Compound, Space group, System, Theory, Result, measured
AuSbSe, C2/m, -, r2SCAN, average distance from the Se site to its 4 nearest neighbors 2.740 Å, -
KLiSO4, I-4, -, B1WC, cell volume per atom 15.6 Å3/atom, KLiSO4 (P63): volume 14.12 Å³/atom (diffraction)
Y5LaAs6, C2/m, -, r2SCAN+rVV10, NN Y–As separation 2.88 Å; NN La–As separation 2.99 Å, -
Na2S5, Pnma, -, r2SCAN+SOC, undoped thermopower at 900 K with ∇T along a -112 uV/K; intrinsic Seebeck coefficient along the c axis at 900 K -398 uV/K, -
TaCu3Te4, P-43m, -, r2SCAN+rVV10, pressure derivative of the band gap -39.4 meV/GPa; calculated volumetric deformation potential of the energy gap 1.50 eV; calculated volume deformation potential of the minimum direct band gap 0.50 eV; hydrostatic bulk modulus 38.1 GPa, -
TiGeO3, I4/m, -, r2SCAN+U+rVV10, percent change in lattice parameter a per 1% change in volume 0.51; relative change in cell parameter c (%) for a relative volume change of 1% -0.01, -
SnNS, P2_1/c, holes in the valence band, r2SCAN+SOC, largest ratio of power factor to scattering time at 300 K 23 ×10¹⁰ W/(m K² s); largest ratio of power factor to scattering time at 600 K 47 ×10¹⁰ W/(m K² s); largest ratio of power factor to scattering time at 900 K 70 ×10¹⁰ W/(m K² s), -
IrIn2, Fddd, -, r2SCAN, worst-axis ρ0λ 16.0 ×10⁻¹⁶ Ω m², -
Ba2AgAl, R3m, -, PET-OMat-S (machine-learned potential), cell volume per atom 42.9 Å3/atom, -
ZnPt5Sc6, Immm, -, r2SCAN, average volume of scandium atoms by Bader partitioning 10.3 Å^3; average volume of platinum atoms by Bader partitioning 26.6 Å^3; average volume of zinc atoms by Bader partitioning 18.9 Å^3, -
ScLaGe2, Pnma, -, r2SCAN, La-5d N(EF) per eV per La atom 0.53; La-4f N(EF) per eV per La atom 0.098; Sc-3d N(EF) per eV per Sc atom 1.13; Ge-4s N(EF) per eV per Ge atom 0.019; Ge-4p N(EF) per eV per Ge atom 0.22, -
Y4Zr3O12, P1, no spin, r2SCAN, density 5.46 g cm⁻³; cohesion energy 7.40 eV atom⁻¹, -
paraelectric SnPS3, -, "Se_{P} defect, 1 out of 8", r2SCAN, net magnetic moment of the simulation cell (spin only) 1 Bohr magnetons; maximum spin magnetic moment on a single atom 0.428 Bohr magnetons, -
GaAuO2, P6_3/mmc, -, HSE06, calculated lowest direct bandgap 2.69 eV; calculated band gap in the presence of spin-orbit coupling 0.98 eV, -
A-type Y2O3, P-3m1, at 300 K, r2SCAN, median free path of the heat carriers 12 nm; median speed of heat-carrying phonons 3.9 km/s; median lifetime of heat-carrying phonons 3.2 ps, -
BeCaKF5, C2/c, -, r2SCAN shifted to the HSE06 gap, refractive index at 589 nm for light polarized at 11° to a 1.36; RI at 589 nm (along b) 1.38; refractive index at 589 nm at 12° to the c axis 1.38, -